Experimental results

| composition | volume of the unit cell, experimental |
|---|---|
| H9C5SNO3 (P-1, Z = 2, 293 K, diffraction) | 394.6 Å³, or 10.39 Å³ per atom |
| ThB6 (CaB6 type, Pm-3m, Z = 1, 298 K, high-temperature X-ray diffraction) | 69.12 Å³, or 9.87 Å³ per atom |
| AuCN (hexagonal, P6mm, 3 atoms per cell) | 50.96 Å³, or 16.99 Å³ per atom |
| TiBe2 (Fd-3m, Z = 8) | 268.7 Å³, or 11.20 Å³ per atom |